formula; symmetry; case; method; remark; result; experiment
uranyl metaborate; C2/c; -; HSE06+D3; -; theoretical band gap 4.92 eV; -
fcc copper; -; -; PBE+D3; -; density of states within about 0.4 eV of the Fermi level 0.319 states/eV per atom; -
β-silicon nitride; -; +1.2% biaxial strain parallel to (0001); HSE06 hybrid DFT; -; theoretical smallest direct gap 6.096 eV; unstrained Si3N4 (c (cubic), Fd-3m): band gap = 4.8 eV
Co₂La₂O₃Se₂; I4/mmm; double counting: following, kelvin: 600; PBEsol+DMFT at 600 K; -; magnetic ions' share of the states at the poorer edge of the gap by DMFT, taken as 0 if there is no gap or a wide band sets it 72 %; -
CuAuGe₂; P3̄m1; -; DFT (PBEsol); -; phonon-limited resistivity at 300 K 16.0 μΩ cm; -
ordered WS₀.₅Se₁.₅; Pmc2₁; ultrathin sheet, 2-layer; PBE+D3(BJ); -; cleavage energy 0.60 J/m2; -
Sn₃Nb₂Sc₃B; P6₃/mcm; -; r2SCAN meta-GGA; -; volume 19.4 Å³/atom; -
Cu₄NbTaTi₂; P4/mmm; -; DFT-LDA; doubtful; density of states within about 0.4 eV of the Fermi level 0.990 states/eV per atom; -
NH4VCl3; Cmcm; -; r2SCAN+rVV10; -; volume 13.7 Å³/atom; -
antiperovskite La3InN; Pm-3m; -; DFT (PBEsol); -; volume 26.0 Å³/atom; volume = 26.96 Å³/atom (diffraction)
Mg₃Li₃P₂N; I4̄m2; -; r2SCAN meta-GGA; -; theoretical least direct gap 2.25 eV; -
Au₄Ag₉Li₃Te₈; C2; -; r2SCAN+rVV10; -; net magnetic moment 0.00 μB/atom; -
ordered Ta₂.₅Nb₀.₅S₂; Aem2; -; r2SCAN+rVV10; -; "density 10.29 g/cm³; energy above competing phases 48 meV/atom; cohesive energy 6.93 eV/atom; states at Fermi level 0.07 per eV per atom"; -
GaIn₂P₃; I4̄m2; -; DFT (PBEsol); -; "elastic constant C33 105.9 GPa; elastic constant C44 48.12 GPa; Poisson's ratio (Hill average) 0.279; Vickers hardness (empirical estimate) 5.595 GPa; longitudinal speed of sound in a polycrystal 5.120 km/s; transverse speed of sound in a polycrystal 2.834 km/s"; -
BeK₆Si₈; Pa3̄; -; r2SCAN meta-GGA; -; volume 32.2 Å³/atom; -
cubic SrTiO3; Pm-3m; -; DFT (PBEsol); -; "mean electronic relative permittivity 6.358; long-wavelength refractive index (mean over directions) 2.521; birefringence (extraordinary less ordinary index) 0.000"; "electronic permittivity = 5.1 (cubic perovskite, single crystal, ellipsometry), refractive index = 2.409 (single crystal, at 589 nm); SrTiO3 (phase not stated): size of the birefringence = 0.0024 (single crystal, fully 18O-substituted, approximate low-temperature maximum, under 1.40 kV/cm along [110], rotating analyzer)"
BaTl₄SBr₄; I4/m; -; r2SCAN meta-GGA; -; "density 5.89 g/cm³; energy above competing phases 38 meV/atom; cohesive energy 3.12 eV/atom"; -
AlVC2; R-3m; -; PET-OMat-S (machine-learned potential); -; formation energy -0.02 eV/atom; -
ordered Sn₀.₂₅Si₀.₇₅; P3m1; +2% biaxial strain parallel to (0001); r2SCAN meta-GGA; -; volume 24.3 Å³/atom; -
antifluorite rubidium telluride; -; -; DFT (PBE); -; "shear modulus (Hill average) 5.50 GPa; Young's modulus (Hill average) 14.22 GPa; elastic constant C11 19.64 GPa; elastic constant C12 7.28 GPa; elastic constant C44 5.09 GPa"; -
Rh₂CoLuB₂; Cmmm; -; r2SCAN+rVV10; -; theoretical band gap 0.00 eV; -
Ni₃O₆H₄; C2/m; -; r2SCAN meta-GGA; -; net magnetic moment 0.00 μB/atom; -
LuCoIn5; P4/mmm; -; r2SCAN meta-GGA; -; "shear modulus 38.3 GPa; Young's modulus 99 GPa"; -
B2 PdSc; -; -; DFT (PBEsol); -; bulk modulus 124 GPa; -